DFT results

Crystal  Space group  Method  Result  measured
CaPtCu4  #187  r²SCAN  energy above the ground-state hull 25 meV/atom; atomization energy per atom 4.21 eV/atom; DOS at the Fermi level 0.28 per eV per atom; Sommerfeld parameter γ from the bare DOS at EF 4.02 mJ/(mol K²); mass density 8.82 g cm⁻³; energy of formation including the spin-orbit interaction -0.312 eV/atom  -
Ca4MgZnIn2  #166  r²SCAN  energy above the ground-state hull 5 meV/atom; atomization energy per atom 2.44 eV/atom; DOS at the Fermi level 0.43 per eV per atom; Sommerfeld parameter γ from the bare DOS at EF 8.16 mJ/(mol K²); mass density 3.59 g cm⁻³  -
ScPt  #63  r²SCAN  energy above the ground-state hull 37 meV/atom; atomization energy per atom 6.14 eV/atom; DOS at the Fermi level 0.71 per eV per atom; Sommerfeld parameter γ from the bare DOS at EF 3.36 mJ/(mol K²); mass density 10.72 g cm⁻³; energy of formation including the spin-orbit interaction -1.256 eV/atom  ScPt (CsCl type, Pm-3m): Sommerfeld coefficient 2.64 mJ/(mol K²); ScPt (Pm-3m): formation enthalpy -209.6 kJ/mol
Y4MgRuZn2  #166  r²SCAN  energy above the ground-state hull 22 meV/atom; atomization energy per atom 3.75 eV/atom; DOS at the Fermi level 0.58 per eV per atom; Sommerfeld parameter γ from the bare DOS at EF 10.96 mJ/(mol K²); mass density 5.57 g cm⁻³  -
YBiS  P4/nmm  r2SCAN+rVV10  energy above the ground-state hull 122 meV/atom; atomization energy per atom 4.80 eV/atom; DOS at the Fermi level 0.30 per eV per atom; Sommerfeld parameter γ from the bare DOS at EF 2.10 mJ/(mol K²); mass density 6.36 g cm⁻³; energy of formation including the spin-orbit interaction -1.475 eV/atom  -
Hf2Cu2Be15  #166  r²SCAN  energy above the ground-state hull 3 meV/atom; atomization energy per atom 4.32 eV/atom; DOS at the Fermi level 0.21 per eV per atom; Sommerfeld parameter γ from the bare DOS at EF 9.1 mJ/(mol K²); mass density 5.62 g cm⁻³; energy of formation including the spin-orbit interaction -0.240 eV/atom  -
Sr5Al5Sn  #187  r²SCAN  energy above the ground-state hull 2 meV/atom; atomization energy per atom 3.16 eV/atom; DOS at the Fermi level 0.35 per eV per atom; Sommerfeld parameter γ from the bare DOS at EF 8.9 mJ/(mol K²); mass density 3.61 g cm⁻³; energy of formation including the spin-orbit interaction -0.419 eV/atom  -
ScZr2Rh5  #55  r²SCAN  energy above the ground-state hull 12 meV/atom; atomization energy per atom 6.20 eV/atom; DOS at the Fermi level 0.64 per eV per atom; Sommerfeld parameter γ from the bare DOS at EF 12.08 mJ/(mol K²); mass density 9.57 g cm⁻³  -